Simulation summary

1. Sr₆Au₃Zn (space group No. 11): r2SCAN volume 35.6 Å3/atom
2. zinc-blende cadmium(II) oxide: PET-OMat-S (machine-learned potential) volume 17.1 Å3/atom [measured: CdO (Fm-3m): volume 12.94 Å³/atom (diffraction)]
3. K₃Ca₂F₇ (space group No. 139): r2SCAN volume 18.0 Å3/atom
4. LaIr₆Si₄ (space group No. 187): r2SCAN volume 15.0 Å3/atom
5. FeCu₃Al₆ (space group No. 156): r2SCAN volume 14.4 Å3/atom
6. magnesium ferrite (space group No. 91): r2SCAN+U volume 10.5 Å3/atom [measured: volume 9.98 Å³/atom (diffraction)]
7. Sr2PdCuAs2 (space group P-6m2): r2SCAN+rVV10 volume 22.7 Å3/atom
8. Hf6Rh5Zn (space group Immm): r2SCAN volume 17.4 Å3/atom
9. AlB₃N₃P (space group No. 160): PET-OMat-S (machine-learned potential) volume 8.6 Å3/atom
10. Pd3Si4 (space group R-3m): PET-MAD-S 1.6 (machine-learned potential) volume 15.7 Å3/atom
11. C₁₄H₁₄Cl₂N₂OZn (space group No. 2): rVV10 (remark: doubtful: the cell isn't fully relaxed) volume 10.6 Å3/atom [measured: volume 11.29 Å³/atom (293 K, diffraction)]
12. CrIr₃ (space group No. 221), -0.75% (110) biaxial strain: PET-OMat-S (machine-learned potential) volume 13.8 Å3/atom